Computed values

Calculations on KSi2O3N [P6322] with r2SCAN + spin-orbit coupling yield a spin splitting ΔEVB of 9 meV and a SOC-induced conduction-band spin splitting of 0.00 meV.

With r2SCAN+rVV10 with HSE06 band edges, we obtain for interstitial Sn in monoclinic TiSnO3 [No. 11] (remark: further charges may be stable) a ZPL (e⁻ capture at q = +4) of 1.76 eV, an E_rel (e⁻ capture at q = +4) of 0.52 eV, an average phonon energy for electron capture in charge state +4 of 48 meV, a lower limit on the Huang–Rhys factor for electron capture by a center of charge +4 of 10.8, a classical barrier for electron capture by multiphonon emission at a center of charge +4 of 0.74 eV and a peak emission energy Eem for electron capture at charge +4 (if radiative) of 1.24 eV.

Calculations on a Mg vacancy in tetragonal ordered Mg0.5Zn0.5SnAs2 [No. 82] with r2SCAN+rVV10 with HSE06 band edges (remark: further charges may be stable) yield a ZPL (e⁻ capture at q = +1) of 0.56 eV, an E_rel (e⁻ capture at q = +1) of 0.20 eV, an average phonon energy for electron capture in charge state +1 of 17 meV, a lower limit on the Huang–Rhys factor for electron capture by a center of charge +1 of 11.9, a classical barrier for electron capture by multiphonon emission at a center of charge +1 of 0.16 eV and a peak emission energy Eem for electron capture at charge +1 (if radiative) of 0.36 eV.

Calculations on trigonal VRu2MoN4 [No. 156] with GGA-PBEsol yield a mean atomic volume of 9.4 Å³/atom.

With HISS, we obtain for C10H24Cu2N4O8 [P-1] (at 2 GPa) (remark: not the ground state) a maximum atom-resolved spin moment of 0.749 μB.

Calculations on trigonal ErNiNpO6 [No. 163] with r2SCAN+U yield an electron density-of-states effective mass of 44 m_e, a NC (300 K) of 7.2e+21 cm^-3, a ΔE to next CB (same spin) of 0.02 eV, a hole eff. mass of 17 m_e, a hole density-of-states effective mass of 20 m_e and an effective density of states in the valence band at 300 K of 2.2e+21 cm^-3.

With r2SCAN + spin-orbit coupling, we obtain for CaCuScTe2Se [Cmcm] (remark: The undoped crystal's own electrons and holes change the coefficient by 10 μV/K or more up to 10¹⁸ per cm³ at 600 K and up to 10¹⁹ at 900 K, and the second set's often at heavier doping and lower temperature too. Those values hang on the gap, and on giving electrons and holes the same relaxation time. r2SCAN usually makes a gap too narrow. HSE06 gives these bands a gap of 0.84 eV) a thermopower S (undoped, c direction, 300 K) of 222 μV/K, a thermopower S (undoped, c direction, 600 K) of 105 μV/K and a thermopower S (undoped, c direction, 900 K) of 90 μV/K.

With EAM (force field), we obtain for a (100)-oriented surface of tetragonal Ta3Mo [No. 139] (film thickness 9.2 Å) a γ_surf of 2.09 J/m^2.

Calculations on orthorhombic CuCrSnS4 [No. 74] with r²SCAN yield a B0 of 88 GPa.

Calculations on vanadium at the Na position in tetragonal RbNaS [No. 129] with HSE (remark: further charges may be stable) yield a double donor level (+2/+1) above Ev of 1.59 eV, a double donor level (+2/+1) below Ec of 1.88 eV, a donor level (+1/0) above Ev of 3.23 eV and a donor level (+1/0) below Ec of 0.24 eV.

With r²SCAN, we obtain for orthorhombic InPO4 (indium(III) phosphate) [No. 20] a mean atomic volume of 13.4 Å³/atom. Experimentally, InPO4 (Cmcm) has a volume of 11.75 Å³/atom (diffraction).

Calculations on the disilicon dinitride oxide (110) (sinoite type)–ruthenium(0001) interface with r2SCAN+rVV10 yield an equilibrium interfacial distance d0 of 1.95 angstrom.